Computed values

r2SCAN predicts that RbAuTe (space group Pmma) has a theoretical density of 5.76 g cm⁻³, a decomposition energy ΔEd (compound minus competing phases) of 12 meV atom⁻¹ and a cohesive energy of 2.92 eV/atom.
r2SCAN predicts that CdCuP (space group P63/mmc) has a DOS within ~0.2 eV of EF of 0.255 states/eV per atom, a ħω_p (directional average) of 4.407 eV, an intraband plasma energy for polarisation parallel to the basal plane of 4.502 eV, a free-carrier plasma energy in the c direction of 4.211 eV, a direction-averaged ρλ of 18.25 10⁻¹⁶ Ω m² and an in-plane ρλ product of 17.20 10⁻¹⁶ Ω m².
PBEsol on HSE06 bands + spin-orbit coupling predicts that ordered ZnS0.5Te0.5 (space group P-4m2) ((001) in-plane biaxial strain of +3%) has a directionally averaged electron mobility at 300 K of 512.2 cm2/V·s, a directionally averaged electron mobility in the plane of the applied strain at T = 300 K of 490.8 cm2/V·s, a μe,⊥(300 K) along the strain-plane normal of 555.1 cm2/V·s, a 300 K hole mobility μp, avg. over crystal directions of 120.0 cm2/V·s, a mean mobility of holes parallel to the strained plane at 300 K of 144.1 cm2/V·s and an out-of-plane hole mobility at 300 K (normal to the strain plane) of 71.75 cm2/V·s.
Experimentally, Tl2WO4 (phase not stated) has a refractive index of 2.08 (at 589 nm). r²SCAN, of the electrons alone, at long wavelengths predicts that Tl2WO4 (space group P-3m1) has a birefringence of 0.007 and an index of refraction (n) of 2.045.
r2SCAN gives Ta2Nb2C3Si (space group R3m) (-0.75% axial strain in the [0001] direction) a calculated band gap Eg of 0.00 eV.
PBE predicts that Pt2ZrGa (space group P63/mmc) has a shear modulus of 60.3 GPa and a Young's modulus of 162 GPa.
HSE06 gives CsClF2 (space group R-3m) (remark: without LO-TO splitting) an ω_max(Γ) of 474 1/cm.
r2SCAN gives LiMgIn (space group I4mm) an average volume per atom of 20.5 Å3/atom.
LDA gives Heusler HfPd2Al a softest optical mode frequency at q = 0 (negative if unstable) of 81.47 1/cm.
r2SCAN predicts that Na5CuO2S (space group P4/mmm) has a ΔEf of -1.27 eV/atom.
r²SCAN+U+rVV10 gives Fr7Fe2Cl11 (space group C2/m) a theoretical density of 5.17 g cm⁻³.
In the lab, LiInS2 (Pna21) shows a highest zone-centre phonon of 400.4 cm⁻¹ (single crystal, polarized infrared reflectivity fit). r2SCAN predicts that LiInS2 (space group Pna21) (remark: without LO-TO splitting) has an ω_max(Γ) of 379 1/cm.
r2SCAN gives Au2AgIn (space group P3m1) an electrical resistivity at 300 K of 14.9 uOhm cm.
r2SCAN predicts that Sc2Ni4PbSn (space group P4/mmm) has a theoretical density of 8.81 g cm⁻³, a decomposition energy ΔEd (compound minus competing phases) of 42 meV atom⁻¹, a cohesive energy of 4.51 eV/atom and a total density of states (TDOS) at EF of 0.56 per eV per atom.
r²SCAN+U predicts that NaFeF4 (space group C2/c) has a net spin moment of 0.00 μB/atom.
Boltzmann equation in PET-MAD, on a structure that the potential relaxed and DFT didn't gives BaAg2P4 (space group Fddd) (temperature: 300) an orientationally averaged κph at T = 300 K from the BTE with MLIP force constants of 0.87 W m-1 K-1, a largest eigenvalue of the κl tensor at 300 K (MLIP + BTE) of 1.29 W m-1 K-1, a lattice thermal conductivity along the least conductive direction at 300 K (BTE, machine-learned potential) of 0.21 W m-1 K-1, a max/min LTC anisotropy at 300 K (MLIP-BTE) of 6.02, an average isotopically pure lattice thermal conductivity at 300 K (BTE, machine-learning potential) of 0.87 W m-1 K-1 and an average phonon linewidth-to-frequency ratio at 300 K from the Boltzmann transport equation with a machine-learned interatomic potential of 7.4 %.
AM05 gives a 2D sheet of ordered ZrPCl0.5Br0.5 (in-plane εxx = εyy = +2%) an E_strain of 3.432 meV atom⁻¹ and a mean in-plane 2D stress (positive = tensile) of 1.262 N/m.
vdW-DF-cx predicts that Ba3O(OH)4 (space group R-3m) has a ΔEf of -1.95 eV/atom.
r2SCAN predicts that YScGa2N4 (space group P4mm) (in the YScIn2N4 lattice) has a calculated min. direct gap of 0.525 eV.
PET-OMAD-S (machine-learned potential) predicts that Ca2ZnN2 (space group I4/mmm) (16 GPa) (remark: without LO-TO splitting) has an ω_max(Γ) of 744 1/cm.
In the lab, NdOBr (P4/nmm) shows a volume of 20.49 Å³/atom (diffraction). r²SCAN+rVV10 gives NdOBr (space group R-3m) an average volume per atom of 23.0 Å3/atom.
HSE06 predicts that LiHg(BF4)F2 (space group P1) has a calculated band gap Eg of 6.37 eV.
r2SCAN gives Cs6I5 (space group C2/m) a theoretical density of 3.37 g cm⁻³, a decomposition energy ΔEd (compound minus competing phases) of 22 meV atom⁻¹ and a cohesive energy of 2.54 eV/atom.
r2SCAN predicts that YbCu2 (space group Imma) has a theoretical density of 9.57 g cm⁻³, a decomposition energy ΔEd (compound minus competing phases) of -22 meV atom⁻¹, a cohesive energy of 3.49 eV/atom and a total density of states (TDOS) at EF of 0.57 per eV per atom.
Experiment gives MgO (Fm-3m) a band gap of 8.0 eV (NaCl type). GW (G₀W₀@PBE) gives periclase (MgO) a calculated band gap Eg of 7.16 eV.
PBE+D3(BJ) predicts that Cs2InBiBrCl5 (space group I4mm) (remark: doubtful: it includes the strain energy of another functional's geometry) has a ΔEf of -1.52 eV/atom.
PBEsol gives V3Sn (space group Pm-3n) (in the V3Ge lattice) a DOS within ~0.2 eV of EF of 1.380 states/eV per atom and a highest spin moment of any atom of 0.000 Bohr magnetons.
r2SCAN gives Si2B2O7 (space group P-31m) a theoretical density of 3.27 g cm⁻³, a decomposition energy ΔEd (compound minus competing phases) of 240 meV atom⁻¹ and a cohesive energy of 6.35 eV/atom.
LDA predicts that Al2PN (space group R3m) has a ΔEf of -0.82 eV/atom.
r²SCANh predicts that ordered Rb0.5Na0.5MgH3 (space group P4/mmm) has a calculated minimum direct energy gap of 4.54 eV and a theoretical density of 2.17 g cm⁻³.
In experiments on unstrained PtGa2 (Fm-3m), the volume is 17.21 Å³/atom (diffraction). LDA predicts that CaF2-type PtGa2 ((110) in-plane biaxial strain of +1%) has an average volume per atom of 17.0 Å3/atom.
PBEsol gives LiAgP2Se6 (space group C2) (in the LiAgP2Te6 lattice) a calculated min. direct gap of 0.777 eV.